Computed values

Formula & Space group & Method & Remark & Result & measured \\
\hline
ordered Ga0.5Al0.5N & P3m1, no. 156 & PBEsol on HSE06 bands + SOC & - & electron mobility at 300 K (mean over directions) 1070 cm²/(V s); electron mobility at 300 K (in the basal plane) 1150 cm²/(V s); electron mobility at 300 K (along c) 910.0 cm²/(V s); electron mobility at 300 K (in the strained plane, on average) 1030 cm²/(V s); electron mobility at 300 K (normal to the strained plane) 1150 cm²/(V s); hole mobility at 300 K (mean over directions) 40.77 cm²/(V s) & Ga0.5Al0.5N (alloy, P63mc): electron mobility = 33.6 cm²/(V s) (film, doped, 1.4e+18 carriers per cm³, 295 K, Hall mobility, van der Pauw Hall effect), electron mobility = 74 cm²/(V s) (film, 4.4e+18 carriers per cm³, n-type, Si-In co-doped); Ga0.5Al0.5N (alloy, wurtzite, P63mc): hole mobility = 2.7 cm²/(V s) (film, 2.2e+17 carriers per cm³, p-type, Mg-doped, on AlN/sapphire template) \\
Ru4AlSi3 & Im-3m & WC & doubtful: it includes the strain energy of another functional's geometry & energy of mixing from RuAl and RuSi in the Pm-3m structure -41.31 meV/atom & - \\